[DFT-r2SCAN] Zr3Si3N8 (R3, No. 146): hole mass (harmonic mean over directions) = 1.817 m_e
[DFT-r2SCAN] Pb2SnF6 (Aem2, No. 39): electronic permittivity = 3.45
[DFT-r2SCAN] KTaO3 (Pm-3m): bulk modulus = 209 GPa [lab value: bulk modulus 230 GPa]
[DFT-PBEsol] rock-salt zirconium mononitride, +4.5% (110) biaxial strain, out-of-plane dimension fixed (remark: without LO-TO splitting): highest zone-center phonon = 436 cm-1
[DFT-PBEsol] hexagonal YPdAl (P-62m): formation energy = -0.88 eV/atom
[r2SCAN+rVV10] Bi2B2O3Te3 (R32, No. 155): density = 6.21 g/cm³, energy above competing phases = 39 meV/atom, cohesive energy = 4.76 eV/atom
[DFT-r2SCAN] Fe2CoNi (Fm-3m, No. 225): largest atomic moment = 3.12 μB, magnetisation = 2.23 T, size of the spin polarisation at Fermi level = 79 %, lead of parallel spins over the best other order = 165.7 meV per magnetic atom
[r2SCAN+D4] Li3Au(OH)2 (Pmmn, No. 59): holes' least distance to the next band, among the states near their edge = 0.00 eV, hole mass in the lightest direction = 0.18 mₑ, holes' distance to the next band at their edge = 0.00 eV, ratio of the heaviest to the lightest hole mass within the layers = 277.8, hole mass in the lightest direction within the layers = 0.18 mₑ
[PW91] ZnTe (F-43m): electron effective mass = 0.08 m_e [lab value: electron mass 0.12 m_e (average weighted mass)]
[DFT-r2SCAN] BaAgSb (P63/mmc, No. 194): density = 6.38 g/cm³, cohesive energy = 3.42 eV/atom
[DFT-r2SCAN] WO3 (tungstic oxide) (Amm2, No. 38): formation energy = -2.30 eV/atom [lab value: WO3 (P21/c): formation enthalpy -2.184 eV/atom]
[DFT-PBEsol] Ni3Pd (P63/mmc, No. 194): bulk modulus = 217 GPa
[r2SCAN+rVV10] CsYTe2 (R-3m, No. 166): Fröhlich coupling α of the electrons = 1.93, binding of the electrons' large polaron = 38.7 meV, mean energy of the longitudinal polar phonons = 20 meV, static permittivity behind the polarons = 11.4
[DFT-r2SCAN] Te2S (C2, No. 5): electron effective mass = 0.39 m_e
[r2SCAN+rVV10] Sc(SO4)Br (P4/nmm, No. 129): density = 3.26 g/cm³, energy above competing phases = 16 meV/atom, cohesive energy = 5.08 eV/atom
[r2SCAN+U] FeMoF6 (P2/c, No. 13): largest altermagnetic splitting = 0.08 eV, mean altermagnetic splitting = 0.015 eV, lead of the best altermagnetic order over the best other = 8.9 meV per magnetic atom
[DFT-r2SCAN] AuRuF6 (P-1, No. 2): largest atomic moment = 1.18 μB, magnetisation = 0.00 T, lead of parallel spins over the best other order = -12 meV per magnetic atom
[DFT-r2SCAN] cubic perovskite barium germanate: density = 7.13 g/cm³, cohesive energy = 5.19 eV/atom [lab value: BaGeO3 (hexagonal): density 4.73 g/cm³]
[DFT-r2SCAN] h-Fe7C3: formation energy = 0.20 eV/atom
[DFT (LDA)] TiNb2N3 (P-6m2, No. 187): density of states within about 0.2 eV of the Fermi level = 0.380 states/eV per atom
[r2SCAN with independent particles and optB86b-vdW's gap, where absorption reaches 1 per μm] GeTe (germanium monotelluride) (Imm2, No. 44) (remark: by direct transitions alone, 0.25 eV above the indirect gap): photon energy at which absorption reaches 1 per μm = 0.73 eV
[DFT-r2SCAN] La2NICl2 (Ima2, No. 46): volume = 27.4 Å³/atom
[PBEsol0] TiSiC2 (P3m1, No. 156): computed band gap = 2.28 eV
[DFT-PBE] U4B15 (Amm2, No. 38): density = 9.65 g/cm³, energy above competing phases = 142 meV/atom, cohesive energy = 6.63 eV/atom, states at Fermi level = 0.76 per eV per atom
[DFT-r2SCAN] Mo2P3 (P63/mmc, No. 194): density = 6.07 g/cm³, cohesive energy = 4.88 eV/atom, states at Fermi level = 0.148 per eV per atom
[r2SCAN+U+rVV10] V2O3(OH) (P21, No. 4): largest atomic moment = 1.26 μB, magnetisation = 0.57 T, lead of parallel spins over the best other order = 4 meV per magnetic atom
[DFT-r2SCAN] Gd2Ni2Pb (Cmmm, No. 65): density = 10.01 g/cm³, energy above competing phases = 28 meV/atom, cohesive energy = 4.51 eV/atom, states at Fermi level = 0.67 per eV per atom
[PET-OMat-S (machine-learned potential)] willemite-II silicon nitride (I-43d, No. 220): mean lattice thermal conductivity at 300 K = 176.3 W/(m K), mean lattice thermal conductivity at 300 K with a single isotope of each element = 183.7 W/(m K) [lab value: Si3N4 (phase not stated): thermal conductivity 29 W/(m K) (ceramic, 298 K, hot-pressed)]
[DFT-r2SCAN] ZrGeAs (P4/nmm): formation energy = -0.81 eV/atom
[DFT-PBE] Cs2TlAlF6 (Fm-3m, No. 225): volume = 19.6 Å³/atom
[PBE+D3(BJ)] BiSbSe2Te (R3m, No. 160), two-dimensional (2D) nanosheet, 2L: cleavage energy = 0.44 J/m2
[DFT-HSE06] SrCdSn2O6 (C2/m, No. 12): formation energy = -1.80 eV/atom